DFT results

According to PBE, K2NiF4-type Eu2TiO4 has a calculated band gap Eg of 0.00 eV.
According to HSE06, NaAcS2 [I41/amd] has a calculated band gap Eg of 3.52 eV.
According to rSCAN, a freestanding sheet of BiTaS2Se2 [Cm] (N = 2 layers) has a calculated band gap Eg of 0.00 eV.
At the rSCAN level, YAlN2 [P3m1] (+2% biaxial strain in the (0001) plane) shows a calculated band gap Eg of 2.20 eV.
At the PBE level, NbRu2 intermetallic [I4/mmm] (at the lattice parameters of MoRu2) shows a calculated band gap Eg of 0.00 eV.
According to HSE06, LuIr(BO3)2 [R-3] has a calculated band gap Eg of 3.92 eV.
According to HSE06@PBE, the cesium gold selenide CsAu3Se2 [P-3m1] has a calculated band gap Eg of 2.59 eV.
According to PBE, PbPS3 [P2_1/c] has a calculated band gap Eg of 2.25 eV. When PbPS3 (P21/c) is measured, the band gap is 2.57 eV.
According to GW (G₀W₀@LDA), the zirconium oxide ZrO2 [P4_2/nmc] (+3% uniaxial deformation along [110], cell otherwise fixed) has a calculated band gap Eg of 5.40 eV. As measured, unstrained ZrO2 (tetragonal, P42/nmc) has a band gap of 5.8 eV.
According to r2SCAN, TaRe intermetallic [Pm-3m] has a calculated band gap Eg of 0.00 eV.
According to HSE06, LaCdPO [R-3m] has a calculated band gap Eg of 2.09 eV.
At the HSE06@PBE level, YTaBr7Cl [P1] shows a calculated band gap Eg of 2.82 eV.
At the HSE06+D3 level, the potassium lithium scandium hydride K2LiScH6 [Fm-3m] shows a calculated band gap Eg of 3.96 eV.
At the HSE06 level, Li3H2F [Immm] shows a calculated band gap Eg of 5.60 eV.
At the HSE06 level, PtS [P42/mmc] (-3% biaxial strain in the (001) plane, other dimensions held) shows a calculated band gap Eg of 1.54 eV. Measurements on unstrained PtS (P42/mmc) find a band gap of 0.64 eV (thermal gap).
According to HSE06, Mg3BN3 [P-6m2] has a calculated band gap Eg of 2.55 eV.
At the HSE06 level, stibnite Sb2S3 [Pnma] shows a calculated band gap Eg of 1.82 eV. In the lab, Sb2S3 (Pnma) shows a band gap of 1.7 eV (orthorhombic, 300 K).
According to r2SCAN+rVV10, BaCuS2 [P4/nmm] has a calculated band gap Eg of 0.00 eV.
According to HSE06, the cesium lithium beryllium oxide CsLiBe2O3 [Cm] has a calculated band gap Eg of 4.52 eV.
At the HSE06 level, zinc-blende InP [F-43m] shows a calculated band gap Eg of 1.46 eV. Experimentally, it has a band gap of 1.35 eV (sphalerite, at Γ).
According to HSE06, BaMgSbF [P4/nmm] has a calculated band gap Eg of 1.75 eV.
At the HSE06 level, the sodium yttrium beryllium fluoride NaYBe2F8 [I-4] shows a calculated band gap Eg of 10.20 eV.
At the GLLB-SC level, a sheet of Sn2S3Se (+6% uniaxial strain along a shortest lattice vector) shows a calculated band gap Eg of 2.08 eV.
At the PBE+D2 level, CoPd [P-6m2] shows a calculated band gap Eg of 0.00 eV. In experiments on Pd0.5Co0.5 (alloy), the band gap is 0 eV (metallic, no gap).
According to PBE, the D019 Ti3Al (0001) surface (11.5 Å thick) has a calculated band gap Eg of 0.00 eV. Experimentally, bulk Ti3Al (P63/mmc) has a band gap of 0 eV (metallic, no gap).
According to HSE06, CaSO4 [Cmcm] has a calculated band gap Eg of 7.55 eV.
At the an optimally tuned hybrid with spin-orbit coupling level, Cs2AgBiCl6 double perovskite shows a calculated band gap Eg of 3.48 eV. When it is measured, the optical gap is 2.61 eV (UV-vis absorption).
At the HSE06@PBE level, cristobalite-type BPO4 [I-4] shows a calculated band gap Eg of 9.42 eV.
At the r2SCAN level, Sc3WC4 [I4/mmm] shows a calculated band gap Eg of 0.00 eV.
At the r2SCAN+D3(BJ) level, GaBPSb [P3m1] (-4.5% uniaxial deformation along [0001], cell otherwise fixed) shows a calculated band gap Eg of 0.65 eV.
At the HSE06 level, the rubidium copper oxide RbCuO [I4/mmm] shows a calculated band gap Eg of 2.76 eV.
According to PBE0, Sr2CaNSb [P4/mmm] has a calculated band gap Eg of 1.50 eV.